Computed values

Within OFR2, A-type Lu2O3 [P-3m1] is found to have a volume of 12.5 Å³/atom. In experiments on Lu2O3 (I213), the volume is 14.02 Å³/atom (diffraction).
Br<sub>6</sub>CsIn<sub>2</sub>Rb [Cm] was studied in DFT-PBEsol, where its bulk modulus equals 6 GPa.
KLuO<sub>2</sub> [R3m] was studied in DFT-PBEsol, where its calculated smallest direct gap equals 3.599 eV.
Cu<sub>2</sub>SnSr (10-10) [P6<sub>3</sub>/mmc] (7.6 Å film) was studied in DFT (LDA) (remark: doubtful: it includes the strain energy of another functional's geometry), where its surface energy equals 1.18 J/m2.